Experimental results

Measurements on Ba2YInTe5 (Cmc21, 36 atoms per cell, 153 K, X-ray diffraction) yield a volume of the conventional unit cell of 1278 Å³.
Measurements on BaPrMn2O6 (P4/mmm, Z = 1, 295 K, powder neutron diffraction) yield a volume of the conventional unit cell of 118.1 Å³.
By experiment, one obtains for RbH3Se2O6 (P212121, Z = 4, diffraction) a volume of the conventional unit cell of 664.3 Å³.
By experiment, one obtains for HoMn2 (C15 Cu2Mg type, Fd-3m, 24 atoms per cell) a volume of the conventional unit cell of 421.9 Å³.
Measurements on BiNi (NiAs type, P63/mmc, 4 atoms per cell) yield a volume of the conventional unit cell of 76.75 Å³.
By experiment, one obtains for Na3Fe3P4O16 (C2/c, Z = 4, diffraction) a volume of the conventional unit cell of 1323 Å³.
By experiment, one obtains for TmPdIn (Fe2P type, P-62m, Z = 3) a volume of the conventional unit cell of 187.8 Å³.
By experiment, one obtains for Tl6TeO6 (R-3, hexagonal axes, Z = 3, diffraction) a volume of the conventional unit cell of 741.9 Å³.
Measurements on Rb2Al2B2O7 (P21/c, 52 atoms per cell, 293 K, diffraction) yield a volume of the conventional unit cell of 775.3 Å³.
Measurements on TiAg2I6O18 (R-3, hexagonal axes, 81 atoms per cell, 293 K, diffraction) yield a volume of the conventional unit cell of 1168 Å³.
Measurements on YPb3 (Pm-3m, Z = 1, experimental value quoted from Havinga et al. 1970) yield a volume of the conventional unit cell of 111.5 Å³.
Measurements on NaCrSe2 (NaHF2 type, R-3m, Z = 3, hexagonal axes) yield a volume of the conventional unit cell of 241.9 Å³.
By experiment, one obtains for W2O7 (Fd-3m, Z = 8, diffraction) a volume of the conventional unit cell of 1063 Å³.
By experiment, one obtains for Li2Se (antifluorite, Fm-3m, 12 atoms per cell) a volume of the conventional unit cell of 216.2 Å³.
By experiment, one obtains for CoSi2 (cubic, Fm-3m, 12 atoms per cell) a volume of the conventional unit cell of 154.4 Å³.
By experiment, one obtains for Ba2GeSb4S10 (P42/mbc, 68 atoms per cell, 293 K, diffraction) a volume of the conventional unit cell of 1745 Å³.